At the MS-PBEl level, tetragonal CaCdMgSi<sub>2</sub> (space group I-4m2, #119) shows a near-Fermi-level density of states (DOS, window half-width ≈ 0.2 eV) of 0.291 states/eV per atom.
At the DFT-r2SCAN level, Y4RhAg3 (space group P4/mmm) shows an interband contribution to ε<sub>2</sub> at 3 eV of 6.7 and an interband contribution to ε<sub>2</sub> at 5 eV of 7.7.
At the r2SCAN+rVV10 level, monoclinic C<sub>8</sub>H<sub>6</sub>MoO<sub>3</sub> (space group P2<sub>1</sub>/c, #14) shows an EFG V<sub>zz</sub> (Mo) of 2.51 ×10²¹ V/m², an EFG asymmetry parameter η at the Mo site of 0.77, a magnitude of e²qQ/h at the Mo site of 1.33 MHz and a highest zero-field quadrupole resonance frequency of the Mo nuclei of 0.367 MHz.
According to r2SCAN+rVV10, triclinic C<sub>16</sub>H<sub>13</sub>BrN<sub>2</sub>O<sub>2</sub> (space group P-1, #2) has a hull distance of 231 meV atom⁻¹, an atomization energy per atom of 5.14 eV per atom and a D<sub>calc</sub> of 1.69 g/cm3.
At the DFT-r2SCAN level, orthorhombic YCoGe (space group Pnma, #62) shows an yttrium 4d density of states at the Fermi energy per eV per yttrium atom of 0.43, a cobalt 3d density of states at the Fermi energy per eV per cobalt atom of 0.62, a germanium 4s density of states at the Fermi energy per eV per germanium atom of 0.018 and a germanium 4p density of states at the Fermi energy per eV per germanium atom of 0.24.
According to r2SCAN shifted to the HSE06 gap, type-II clathrate germanium has a n<sub>∞</sub> of 3.34, an electronic contribution to the dielectric constant of 11.1, a RI at 589 nm of 4.16, a direct absorption onset at α = 1 μm⁻¹ of 1.75 eV, a computed excess of the optical onset over the energy gap of 0.33 eV and a direct absorption onset at α = 10 μm⁻¹ of 2.30 eV. Experiment gives Ge (diamond, Fd-3m) a refractive index of 4.1016 (single crystal, at 2058.1 nm, 300 K) and an electronic permittivity of 16.2.
At the r2SCAN+SOC level, tetragonal CrNi<sub>14</sub>Ge (space group P4/mmm, #123) shows a μ₀M_spin of 0.33 T.
At the HSE12s+SOC level, La6GeTe3S2 (space group C2/m) (+2.4% uniaxial strain along [010]) shows a computed bandgap energy of 0.0 eV.
According to r2SCAN+rVV10 with HSE06 band edges, rhombohedral NaN<sub>3</sub> (01-12)/orthorhombic PbO (100) has a band offset VBM(NaN<sub>3</sub>) − VBM(PbO) of -0.84 eV and a band offset CBM(NaN<sub>3</sub>) − CBM(PbO) of 1.49 eV.
According to DFT-r2SCAN, hexagonal Y<sub>3</sub>AlVS<sub>7</sub> (space group P6<sub>3</sub>, #173) has a dE_g/dP of -1.0 meV/GPa, a computed volume deformation potential of the band gap a<sub>V</sub> of 0.07 eV, a computed slope of the minimum direct gap vs. ln(V/V<sub>0</sub>) of 0.21 eV, a d ln μ/d ln V of the magnetic moment μ of 0.20 and a modulus of hydrostatic compression of 65.5 GPa.
At the DFT-r2SCAN level, tetragonal MgCu<sub>5</sub>Zn<sub>2</sub> (space group P4/mmm, #123) shows a bare plasma frequency ω<sub>pl</sub> of 8.52 eV, an RMS Fermi velocity of 11.3 ×10⁵ m/s, a ρλ of 7.80 ×10⁻¹⁶ Ω m², a plasma frequency along the direction where it is lowest of 8.41 eV, a max. plasma freq. of 8.58 eV and an electrical resistivity times electron mean free path (ρ·λ) for transport along the best axis of 7.65 ×10⁻¹⁶ Ω m².
At the DFT-r2SCAN level, SmCoIn5 (space group P4/mmm) shows a g(E<sub>F</sub>) of 0.31 per eV per atom.
At the HSE06+SOC level, valence-band holes in tetragonal Cu<sub>2</sub>InBS<sub>4</sub> (space group I-4, #82) shows a S (300 K, doping 1e+18 cm⁻³) of 716 μV/K, a S (300 K, doping 1e+19 cm⁻³) of 517 μV/K, a S (300 K, doping 1e+20 cm⁻³) of 321 μV/K and a S (300 K, doping 1e+21 cm⁻³) of 137 μV/K.
At the DFT-r2SCAN level, La4O3N (space group Cmmm) shows a wavelength of the reflectance dip of 450 nm and a reflectivity at the dip wavelength of 4 %.
At the r2SCAN+rVV10 with HSE06 band edges level, orthorhombic BaZnF<sub>4</sub> (010)/orthorhombic ScAlN<sub>2</sub> (010) [wurtzite (10-10)] shows a band offset VBM(BaZnF<sub>4</sub>) − VBM(ScAlN<sub>2</sub>) of -4.64 eV and a band offset CBM(BaZnF<sub>4</sub>) − CBM(ScAlN<sub>2</sub>) of -1.69 eV.
According to r2SCAN+SOC, valence-band holes in orthorhombic ditantalum pentoxide (space group Pbam, #55) (remark: The holes are so heavy that they may hop rather than move in bands, which the calculation assumes) has a S (300 K, doping 1e+18 cm⁻³) of 722 μV/K, a S (300 K, doping 1e+19 cm⁻³) of 524 μV/K, a S (300 K, doping 1e+20 cm⁻³) of 328 μV/K and a S (300 K, doping 1e+21 cm⁻³) of 145 μV/K.
At the DFT-HSE06 level, Zn2SnSe4 (space group I-4) shows a computed direct band gap of 1.76 eV and a computed fundamental gap including spin–orbit effects of 1.62 eV.
At the DFT-r2SCAN level, rhombohedral Na<sub>2</sub>IrTeO<sub>6</sub> (space group R3, #146) shows a local magnetic moment on Ir of 0.46 μ_B.
At the BEEF-vdW level, cubic dilithium oxide (space group Fm-3m, #225) (+3% axial strain in the [001] direction) shows an atomic volume of 8 Å³/atom. As measured, unstrained Li2O (Fm-3m) has a volume of 8.18 Å³/atom (diffraction).
At the DFT-r2SCAN level, monoclinic Hf<sub>4</sub>VSn (space group C2/c, #15) shows a Curie temperature of 11 K, a MFA critical temperature T<sub>c</sub> of 14 K, a Curie–Weiss θ of 14 K and a bandwidth of spin-wave excitations of 66 meV.
According to DFT-r2SCAN, rhombohedral Ba<sub>4</sub>SrIn<sub>2</sub> (space group R-3m, #166) (remark: metallic, and in good metals electrons carry most of the heat) has a B/G ratio of 2.04, a compressional wave velocity of 2.48 km/s, a transverse sound velocity of 1.35 km/s, a mean sound velocity v<sub>m</sub> of 1.51 km/s, a characteristic Debye temperature Θ of 126 K and a κ<sub>min</sub> of 0.23 W/(m·K).
At the DFT-r2SCAN level, orthorhombic SrCuInS<sub>3</sub> (space group Cmcm, #63) shows a formation energy per atom of -1.2 eV per atom.
At the r2SCAN+U level, the (01-12) facet of calcite-type iron(III) borate (terminated by half a plane of BO over O) shows an outward relaxation of surface O atoms relative to the slab center of -0.19 Å and an outward relaxation of surface B atoms relative to the slab center of -0.58 Å.
At the BEEF-vdW level, HfSiS4 (space group I41/amd) shows a lowest zone-center optical phonon frequency (negative if imaginary) of -48.70 cm-1.
According to r2SCAN+rVV10, a cubic Al (111)/rhombohedral RbSmO<sub>2</sub> (0001) stack (remark: this method failed a lab check: work of separation) has an ideal work of separation of 0.300 J/m2.
According to optPBE-vdW, rhombohedral Pd<sub>3</sub>Cu<sub>2</sub>AgIn<sub>2</sub> (space group R3m, #160) (remark: doubtful: it includes the strain energy of another functional's geometry) has a formation energy per atom of -0.2 eV per atom.
At the DFT-HSE06 level, triclinic NaLuP<sub>2</sub>S<sub>6</sub> (space group P-1, #2) shows a computed direct band gap of 3.59 eV and a computed fundamental gap including spin–orbit effects of 3.56 eV.
According to DFT-r2SCAN, monoclinic Rh<sub>2</sub>PtZn (space group C2/m, #12) has a formation energy per atom of -0.2 eV per atom.
At the DFT-r2SCAN level, PdAg2Au4 (space group Cmmm) shows a ρλ along the worst axis of 11.9 ×10⁻¹⁶ Ω m².
According to r2SCAN with HSE06 band edges, a boron vacancy in orthorhombic HoMoB<sub>4</sub> (space group Pbam, #55) (4h site at (0.21, 0.81, 0.5), under the most favorable growth conditions for the defect) (remark: further charges may be stable) has a midgap formation energy of 2.23 eV.
According to DFT-r2SCAN, orthorhombic LaNiNb<sub>2</sub>N<sub>4</sub> (space group Cmcm, #63) has an optical reflectivity R at 450 nm of 45 %, an optical reflectivity R at 550 nm of 47 %, an optical reflectivity R at 633 nm of 47 % and an optical reflectivity R at 650 nm of 46 %.
According to DFT-r2SCAN, Ag3HfF8 (space group Pm-3m) has a Curie temperature of 68 K, a MFA critical temperature T<sub>c</sub> of 85 K, a Curie–Weiss θ of 85 K and a bandwidth of spin-wave excitations of 203 meV.